Hydrogen (H)'s electron affinity is 0.75 eV.

Helium (He) has no positive electron affinity: its atomic anion is unbound.

Tables give the electron affinity of lithium (Li) as 0.62 eV.

What is the electron affinity of beryllium (Be)? It is zero or negative, since the atom doesn't bind an extra electron.

The electron affinity of the boron (B) atom is 0.28 eV.

Carbon (C) has an electron affinity of 1.26 eV.